Calculated properties

According to HSEsol, Cu2Si2S5 (P1) has a computed direct band gap of 2.87 eV, a density of 3.49 g/cm3 and a decomposition energy (negative if stable) of 44 meV/atom.

According to HSE, SnLi₂Se₃ (Cc, No. 9) has a computed direct band gap of 2.17 eV.

At the r2SCAN+rVV10 level, niobium dioxide fluoride (P6̄m2, No. 187) shows a computed direct band gap of 3.26 eV. In the lab, NbO2F (alloy, Pm-3m) shows a band gap of 3.2 eV.

According to r2SCAN+rVV10, Si₂As₂O₇ (P321, No. 150) has a computed direct band gap of 4.67 eV.